Computed values

When HoHg (space group Pm-3m) is calculated with PBEsol, quasi-harmonic to first order, at constant pressure, the heat capacity at constant pressure at 300 K by PBEsol is 51.8 J/(mol K).
When hexagonal Zr5ZnSn3 (space group P63/mcm, hexagonal) is calculated with a learned potential, quasi-harmonic to first order, at constant pressure, on a structure that the potential relaxed and DFT didn't, the heat capacity at constant pressure at 300 K by a learned potential is 216.9 J/(mol K).
When WTeO6 (space group P21/c) (element: Te) is calculated with a learned potential, harmonic, on a structure that the potential relaxed and DFT didn't, the ratio of the lowest phonon gap's upper edge to its lower (1 if there is no gap) by a learned potential is 1.19, the zero-point energy by a learned potential is 77.5 meV per atom, the vibrational entropy at 298 K by a learned potential is 135.2 J/(mol K), the mean frequency of Te's vibrations by a learned potential is 263 cm⁻¹ and the root-mean-square displacement of Te along one axis at 298 K by a learned potential is 0.053 Å.
In experiments on Na3VO4 (cubic), the standard entropy is 190 J/(mol K) (298 K). We ran PBEsol, harmonic on tetragonal sodium orthovanadate (Na3VO4) (space group I-42m, tetragonal) and found that its ratio of the lowest phonon gap's upper edge to its lower (1 if there is no gap) by PBEsol is 1.13, its zero-point energy by PBEsol is 61.2 meV per atom and its vibrational entropy at 298 K by PBEsol is 183.2 J/(mol K).
We ran PBEsol on tetragonal CaZnSbF (space group P4/nmm, tetragonal) and found that its lowest optical phonon at the zone centre (negative if imaginary) is 47.96 cm⁻¹, its mean linear thermal expansion coefficient at 300 K is 19.00 10⁻⁶/K, its mean Grüneisen parameter at 300 K is 1.562, its heat capacity at constant pressure at 300 K is 97.04 J/(mol K) and its entropy at 298.15 K is 143.92 J/(mol K).
When trigonal MgCd2Te3 (space group P3m1, trigonal) is calculated with PET-OMAD-S (machine-learned potential), the lowest optical phonon at the zone centre (negative if imaginary) is 24.99 cm⁻¹, the mean linear thermal expansion coefficient at 300 K is 5.800 10⁻⁶/K, the mean Grüneisen parameter at 300 K is 0.568, the heat capacity at constant pressure at 300 K is 144.90 J/(mol K) and the entropy at 298.15 K is 270.18 J/(mol K).
We ran r2SCAN+rVV10, harmonic on hexagonal K6NaAuSe3 (space group P63mc, hexagonal) (element: K) and found that its ratio of the lowest phonon gap's upper edge to its lower (1 if there is no gap) by r2SCAN is 1.21, its zero-point energy by r2SCAN is 19.1 meV per atom, its vibrational entropy at 298 K by r2SCAN is 507 J/(mol K), its mean frequency of K's vibrations by r2SCAN is 104 cm⁻¹, its mean force constant of K by r2SCAN with dispersion forces is 29 N/m and its root-mean-square displacement of K along one axis at 0 K by r2SCAN is 0.0699 Å.
When ZrN (Fm-3m) is measured, the linear thermal expansion coefficient is 7.2 10⁻⁶/K (B1 (NaCl)), the heat capacity is 42 J/(mol K) (cubic) and the standard entropy is 38.9 J/(mol K) (298 K). We ran PET-OMAD-S (machine-learned potential) on B1 zirconium nitride (ZrN) and found that its mean linear thermal expansion coefficient at 300 K is 6.835 10⁻⁶/K, its mean Grüneisen parameter at 300 K is 1.786, its heat capacity at constant pressure at 300 K is 39.50 J/(mol K) and its entropy at 298.15 K is 37.98 J/(mol K).
We ran PBEsol, quasi-harmonic to first order, at constant pressure on hexagonal DyNbN2 (space group P63/mmc, hexagonal) and found that its heat capacity at constant pressure at 300 K by PBEsol is 76.8 J/(mol K).
When tetragonal Li6TlGe (space group P4/mmm, tetragonal) (at: M) is calculated with r2SCAN, harmonic, the ratio of the lowest phonon gap's upper edge to its lower (1 if there is no gap) by r2SCAN is 1.16, the zero-point energy by r2SCAN is 44.6 meV per atom, the vibrational entropy at 298 K by r2SCAN is 225.6 J/(mol K) and the lowest phonon at M (negative if imaginary) by r2SCAN is 14 cm⁻¹.
As measured, Sn (Fd-3m) has a heat capacity of 25.8 J/(mol K) (298.15 K, evaluated compilation) and a standard entropy of 44.14 J/(mol K) (grey, 298 K). We ran PBEsol on α-tin (Sn) and found that its heat capacity at constant pressure at 300 K is 24.23 J/(mol K) and its entropy at 298.15 K is 44.19 J/(mol K).
We ran PBEsol on cubic Si4Ge3C (space group P-43m, cubic) and found that its mean linear thermal expansion coefficient at 300 K is 3.692 10⁻⁶/K, its mean Grüneisen parameter at 300 K is 0.582, its heat capacity at constant pressure at 300 K is 163.76 J/(mol K) and its entropy at 298.15 K is 179.12 J/(mol K).
When rhombohedral ordered Na0.5Li0.5NO3 (space group R-3, rhombohedral) is calculated with PET-OMAD-S (machine-learned potential), the mean linear thermal expansion coefficient at 300 K is 39.68 10⁻⁶/K, the mean Grüneisen parameter at 300 K is 1.582, the heat capacity at constant pressure at 300 K is 86.15 J/(mol K) and the entropy at 298.15 K is 100.35 J/(mol K).
We ran PBEsol, quasi-harmonic to first order, at constant pressure, with the electrons' part, if any on rock-salt lanthanum monotelluride (LaTe) and found that its heat capacity at constant pressure at 300 K by PBEsol is 50.4 J/(mol K).
When ZnGa2Te4 (phase not stated) is measured, the heat capacity is 174.8 J/(mol K) (300 K, smoothed values). We ran PBEsol on defect chalcopyrite zinc gallium telluride (ZnGa2Te4) and found that its mean linear thermal expansion coefficient at 300 K is 8.796 10⁻⁶/K, its mean Grüneisen parameter at 300 K is 0.680, its heat capacity at constant pressure at 300 K is 169.19 J/(mol K) and its entropy at 298.15 K is 294.98 J/(mol K).
When hexagonal K6HgTeSe3 (space group P63mc, hexagonal) (element: K) is calculated with r2SCAN+rVV10, harmonic, at constant volume, the harmonic heat capacity at 298 K by r2SCAN is 268 J/(mol K).
We ran r2SCAN, harmonic on Rb3AgO (space group P63/mmc) (element: Ag) and found that its ratio of the lowest phonon gap's upper edge to its lower (1 if there is no gap) by r2SCAN is 1.47, its zero-point energy by r2SCAN is 18.8 meV per atom, its vibrational entropy at 298 K by r2SCAN is 259.5 J/(mol K), its mean frequency of Ag's vibrations by r2SCAN is 34 cm⁻¹ and its mean force constant of Ag by r2SCAN is 8 N/m.
We ran PET-OMat, quasi-harmonic to first order, at constant pressure (on a structure that the potential relaxed and DFT didn't) on rhombohedral Dy2Ga2As (space group R-3m, rhombohedral) and found that its heat capacity at constant pressure at 300 K by a learned potential is 122.0 J/(mol K).
We ran PET-OMAD-S (machine-learned potential) on tetragonal BaClI (space group P4/nmm, tetragonal) and found that its lowest optical phonon at the zone centre (negative if imaginary) is 47.96 cm⁻¹, its mean linear thermal expansion coefficient at 300 K is 29.25 10⁻⁶/K, its thermal expansion coefficient across the c axis at 300 K is 34.06 10⁻⁶/K, its thermal expansion coefficient along the c axis at 300 K is 19.66 10⁻⁶/K, its mean Grüneisen parameter at 300 K is 1.961 and its heat capacity at constant pressure at 300 K is 76.98 J/(mol K).
We ran PET-OMAD-S (machine-learned potential) on tetragonal LuBi2O4Cl (space group P4/mmm, tetragonal) and found that its lowest optical phonon at the zone centre (negative if imaginary) is 74.96 cm⁻¹, its mean linear thermal expansion coefficient at 300 K is 14.49 10⁻⁶/K, its mean Grüneisen parameter at 300 K is 1.314, its heat capacity at constant pressure at 300 K is 174.88 J/(mol K) and its entropy at 298.15 K is 216.00 J/(mol K).
When orthorhombic Li2CdBr4 (space group Pmn21, orthorhombic) is calculated with r2SCAN+rVV10, harmonic, the ratio of the lowest phonon gap's upper edge to its lower (1 if there is no gap) by r2SCAN is 1.35, the zero-point energy by r2SCAN is 29.0 meV per atom and the vibrational entropy at 298 K by r2SCAN is 288.4 J/(mol K).
In experiments on MgCO3 (R-3c), the linear thermal expansion coefficient is 11 10⁻⁶/K (calcite, single value for anisotropic crystal), the Grüneisen parameter is 1.32 (magnesite, 298 K), the heat capacity is 75.5 J/(mol K) (298.15 K, evaluated table of thermochemical data) and the standard entropy is 65.1 J/(mol K) (magnesite, 298.15 K). When magnesite (magnesium carbonate) (MgCO3) is calculated with PET-OMAD-S (machine-learned potential), the lowest optical phonon at the zone centre (negative if imaginary) is 212.1 cm⁻¹, the mean linear thermal expansion coefficient at 300 K is 9.527 10⁻⁶/K, the mean Grüneisen parameter at 300 K is 1.135, the heat capacity at constant pressure at 300 K is 76.30 J/(mol K) and the entropy at 298.15 K is 65.25 J/(mol K).
When tetragonal ZrNi2P2 (space group I4/mmm, tetragonal) is calculated with PBEsol, harmonic, the vibrational entropy at 298 K by PBEsol is 133.5 J/(mol K), the lowest phonon among the waves that double the cell (negative if imaginary) by PBEsol is 72 cm⁻¹, the highest phonon at Γ without the LO shift by PBEsol is 455 cm⁻¹, the mean phonon frequency by PBEsol is 236 cm⁻¹, the zero-point energy by PBEsol is 43.9 meV per atom and the ratio of the lowest phonon gap's upper edge to its lower (1 if there is no gap) by PBEsol is 1.15.
We ran PBEsol, quasi-harmonic to first order, at constant pressure, with the electrons' part, if any on rhombohedral MoZn9 (space group R-3m, rhombohedral) and found that its heat capacity at constant pressure at 300 K by PBEsol is 250 J/(mol K).